{"formula": "AgCdInS3", "sg": "Cm", "xc": "r2SCAN", "K_0 [GPa]": 59}
{"formula": "TiNb₃S₅Se₃", "sg": "No. 156", "xc": "r²SCAN+rVV10", "K_0 [GPa]": 43}
{"formula": "Cs₃Rb₃H₃BrCl₂", "sg": "No. 8", "xc": "PET-MAD-S 1.6 (machine-learned potential)", "K_0 [GPa]": 11}
{"formula": "Be₂SnPbSb₄", "sg": "No. 82", "xc": "PBEsol", "K_0 [GPa]": 49}
{"formula": "rock-salt PbTe", "sg": "Fm-3m", "measured": "bulk modulus = 39.8 GPa", "xc": "revTPSS", "K_0 [GPa]": 41}
{"formula": "Y₁₆Si₁₁Te", "sg": "No. 81", "xc": "r2SCAN", "K_0 [GPa]": 71}
{"formula": "K₂TeClF₅", "sg": "No. 14", "xc": "r2SCAN", "K_0 [GPa]": 19}
{"formula": "AgZn₂GaS₄", "sg": "No. 121", "xc": "r2SCAN", "K_0 [GPa]": 74}
{"formula": "Sr₂YAlCr₂O₇", "sg": "No. 46", "xc": "r²SCAN+U", "K_0 [GPa]": 113}
{"formula": "La₂MnNi₃Ge₄", "sg": "No. 115", "xc": "r2SCAN", "K_0 [GPa]": 108}
{"formula": "C₉H₁₅BN₈", "sg": "No. 2", "xc": "r²SCAN+rVV10", "K_0 [GPa]": 13}
{"formula": "CaCu₆Al₆", "sg": "No. 71", "xc": "r2SCAN", "K_0 [GPa]": 113}
{"formula": "La₃Pt₂Sn₄", "sg": "No. 12", "xc": "r2SCAN", "K_0 [GPa]": 71}
{"formula": "Ti₂IrAl₃", "sg": "No. 194", "xc": "r2SCAN", "K_0 [GPa]": 152}
{"formula": "Ag₈Al", "sg": "No. 139", "xc": "r2SCAN", "K_0 [GPa]": 106}
{"formula": "BiNi₂SbO₆", "sg": "No. 146", "xc": "r²SCAN+U", "K_0 [GPa]": 157}
{"formula": "LaGa2Al", "sg": "C2/m", "xc": "r2SCAN", "K_0 [GPa]": 76}
{"formula": "CuAuZn4", "sg": "C2/m", "xc": "r2SCAN", "K_0 [GPa]": 122}
{"formula": "Zr3Co2In3", "sg": "P-62m", "xc": "r2SCAN", "K_0 [GPa]": 114}
{"formula": "LaY2ScSe6", "sg": "R3", "xc": "r²SCAN+rVV10", "K_0 [GPa]": 62}
{"formula": "PrBi2O4Cl", "sg": "P4/mmm", "xc": "r2SCAN", "K_0 [GPa]": 72}
{"formula": "CaCuScSe₃", "sg": "No. 11", "xc": "r2SCAN", "K_0 [GPa]": 58}
{"formula": "Ca₄AlSn₃", "sg": "No. 25", "xc": "r2SCAN", "K_0 [GPa]": 41}
{"formula": "AgSnSb", "sg": "No. 156", "xc": "PBEsol", "K_0 [GPa]": 67}